Computed values

compound	symmetry	system	method	result	expt.
TlPbCu2F8	I-4	-	r2SCAN meta-GGA	Cu spin moment magnitude (with SOC) 0.50 Bohr magnetons; total spin magnetization with SOC 1.00 μB per formula unit	-
RbTmO2	R-3m	Tm-site vacancy, growth conditions giving the lowest defect formation energy	r2SCAN with HSE06 band edges	formation energy at the VBM for charge state +1 4.39 eV; formation energy at the VBM for charge state 0 5.34 eV; formation energy at the VBM for charge state -1 6.85 eV; formation energy at the VBM for charge state -2 7.18 eV; formation energy at the VBM for charge state -3 9.26 eV	-
Hf6NiP2	P-62m	-	r2SCAN meta-GGA	hafnium 5d occupation number per atom 3.1; Hf 5d-band center vs. EF (occupied states) -2.13 eV; nickel 3d occupation number per atom 8.7; Ni 3d-band center vs. EF (occupied states) -2.90 eV; phosphorus 3p occupation number per atom 3.7; P 3p-band center vs. EF (occupied states) -4.20 eV	-
ottemannite Sn2S3	Pnma	-	r2SCAN0	unit-cell edge length a 9.161 Å; unit-cell edge length b 3.727 Å; lattice parameter c 14.575 Å	a = 8.864, b = 3.747, c = 14.02 Å (diffraction, on the paper's own axes)
CoNi2Cd3	P4/mmm	-	DFT (PBEsol)	bulk modulus B 141 GPa	-
K2TbTmO4	P2/m	-	r2SCAN shifted to the HSE06 gap	index of refraction at 589 nm for light polarized perpendicular to the ab-plane 1.78; refractive index n along [010] at λ = 589 nm 1.85; refractive index for 589 nm light polarised parallel to the a-axis 1.85	-
KTaB2O6	Pmn2_1	conduction electrons	HSE06+SOC	thermopower at 900 K for a doping level of 1e+18 cm⁻³ -704 μV/K; thermopower at 900 K for a doping level of 1e+19 cm⁻³ -506 μV/K; thermopower at 900 K for a doping level of 1e+20 cm⁻³ -311 μV/K; thermopower at 900 K for a doping level of 1e+21 cm⁻³ -137 μV/K	-
Li2In2GeSe6	Cc	-	revPBE+D3	unit-cell edge length a 12.572 Å; unit-cell edge length b 7.247 Å; lattice parameter c 12.588 Å; β 110.83 degrees	a = 12.723, b = 7.453, c = 12.67 Å (single crystal, 296 K, single-crystal diffraction, on the paper's own axes)
Cs3Tl2Cl9	R-3c	-	HSE06 hybrid DFT	calculated direct band gap 3.40 eV; calculated band gap including spin-orbit coupling 3.38 eV; calculated spin-orbit-corrected direct band-gap energy 3.38 eV	-
Au4SrAs2	R-3m	-	DFT (PBEsol)	bulk modulus B 79 GPa	-
CuMn2Te4	Fd-3m	-	r2SCAN meta-GGA	ωp,mid/ωp,max (principal values) 1; flat-surface solar absorptance 52 %; light transmittance τv of a layer of thickness 10 nm under daylight illumination 49 %; plasmonic quality factor −ε1/ε2 at 532 nm 0.00; reflectivity at 532 nm 29 %; variation of reflectance R with polarisation at 532 nm 0 points	-
LiPd4Be3	Im-3m	-	r2SCAN meta-GGA	formation energy from the elements -0.6 eV per atom	-